Values from experiment

Researchers measured AgCl (rock salt, Fm-3m, Z = 4) and found that its cell volume V is 171.5 Å³, or 21.44 Å³ per atom.
Researchers measured C12H16CoN6O2S2 (P-1, Z = 1, 293 K, diffraction) and found that its cell volume V is 432.3 Å³, or 11.09 Å³ per atom.
Researchers measured Sr5Nb5O17 (Pnn2, 54 atoms per cell, 296 K, diffraction) and found that its cell volume V is 735.7 Å³, or 13.62 Å³ per atom.
When ZrH2 (I4/mmm, Z = 2, diffraction) is measured, the cell volume V is 55.48 Å³, or 9.25 Å³ per atom.
When ZrInAu2 (Fm-3m, 16 atoms per cell, diffraction) is measured, the cell volume V is 304.8 Å³, or 19.05 Å³ per atom.
When YCuPb (P63mc, 6 atoms per cell, X-ray powder diffraction) is measured, the cell volume V is 132 Å³, or 21.99 Å³ per atom.
Researchers measured CoPt3 (Pm-3m, Z = 1, diffraction) and found that its cell volume V is 56.23 Å³, or 14.06 Å³ per atom.
When PtGa2 (fluorite, Fm-3m, Z = 4) is measured, the cell volume V is 206.5 Å³, or 17.21 Å³ per atom.